DFT results

green phase BaEr₂CuO₅ by r²SCAN+U => total magnetic moment μ_tot excluding 4f electrons 0.00 μB per formula unit
Cu₂HfSn (Fm3̄m), (111)-oriented surface by r2SCAN => E_vac − E_F 4.79 eV
K2CdSiO4 (I-4) by r2SCAN => magnetization M 0.00 Bohr magnetons per atom
Ni₃Cu (Pmmn) by r2SCAN => slope of ln(magnetic moment) vs. ln(volume) 0.85, bulk modulus under hydrostatic loading 204 GPa
CdSb₂ (Pna2₁) by r²SCAN+rVV10 => bulk modulus divided by modulus of rigidity 2.44, longitudinal elastic wave velocity (v_l) 3.33 km s⁻¹, shear-wave speed c_s 1.71 km s⁻¹, average sound velocity 1.92 km s⁻¹, Θ_D 174 K, minimum lattice thermal conductivity 0.35 W/(m·K)
A15 V₃Co, (111)-oriented surface, a half-occupied layer of Co termination above 3 V by r2SCAN => specific surface energy 3.28 J/m^2
RbTl3Br8 (C2/m) by r²SCAN+rVV10 => n-type DOS effective mass 2.4 m₀, conduction-band effective DOS at room temperature 9.5e+19 cm⁻³, CB1–CB2 separation 0.01 eV, hole mass 1.9 m₀, hole density-of-states effective mass 3.2 m₀, N_v at room temperature 1.4e+20 cm⁻³
CsRbLi₄BiSb (Pmm2), at p = 2 GPa by vdW-DF2 (remark: without LO-TO splitting) => highest phonon wavenumber at q = 0 (without LO–TO splitting) 394 cm-1
InGa₃O₆ (Cm), 600 K by r2SCAN => third-order force as a percentage of the second-order force for classical thermal displacements 21, percentage of the inverse lifetime of heat-carrying phonons due to four-phonon collisions 21, wave-like tunneling share of κ_L in percent 29
beta′-MoO3 (P21/c), -1% biaxial strain in the (001) plane by PBEsol (remark: without LO-TO splitting) => highest phonon wavenumber at q = 0 (without LO–TO splitting) 1017 cm-1; vs observed: unstrained MoO3 (orthorhombic alpha, Pnma): highest zone-centre phonon = 996 cm⁻¹ (300 K, micro-Raman)
Cu₂ScAlO₄ (P3̄m1) by r2SCAN => electron mass m* in the basal (ab) plane 1.0 m₀, effective electron mass in the c direction 0.38 m₀
Mg₂NiF₆ (P4₂/mnm), 600 K by r²SCAN+U => a-axis lattice thermal conductivity of a single 100 nm grain 5.2 W/(m·K), b-axis lattice thermal conductivity of a single 100 nm grain 5.2 W/(m·K), lattice thermal conductivity κ_L of an individual 100 nm crystallite along the c axis 6.9 W/(m·K)
Mg₃Fe₂O₇ (Cmc2₁), 600 K by r²SCAN+U => median MFP of heat-carrying phonons 7.7 nm, median speed of heat-carrying phonons 3.8 km s⁻¹, median lifetime of heat-carrying phonons 1.6 ps
Sr₂Ag₂TeSF₂ (P4mm) by r2SCAN => highest electromechanical coupling k² in the thickness-shear mode 0.1 %, largest effective transverse piezoelectric coefficient of a clamped film 0.03 C/m2, (e_31,f²/ε)_max 0.01 GPa
SrCaAl (Cmcm) by r2SCAN => average QTAIM charge of Sr 0.35 e, average QTAIM charge of Ca 1.15 e, average QTAIM charge of Al -1.49 e
SnCd₃SeTe₃ (R3m) by PET-OMAD-S (machine-learned potential) => lowest zone-center optical phonon frequency (negative if imaginary) 27.88 cm-1